Computed values

filled skutterudite Fe4SrSb12 | r²SCAN | CV at 50 K 151 J/(mol K) | CV at 100 K 298 J/(mol K) | CV at 200 K 382 J/(mol K) | CV at 298 K 405 J/(mol K) | CV at 600 K 420 J/(mol K) | CV at 1000 K 422 J/(mol K)
RuB2 (Pmmn), +2.25% shear strain between [001] and [100] | PBEsol+DMFT | γel 1.446 mJ/(mol K²); vs experimental value: RuB2 (Pmmn): Sommerfeld coefficient 1.65 mJ/(mol K²) (from 0.085 to 3 K, from the heat capacity, on a polycrystal)